Simulation summary

Ca4Sb2O (P21/m, #11) was studied in HSE06, where its theoretical band gap equals 1.1 eV. Within GGA-PBE, YKS2 (R-3m, #166) is found to have a theoretical band gap of 2.3 eV. Experiment gives YKS2 (R-3m) a band gap of 4.01 eV (doped, band edge in photoluminescence excitation).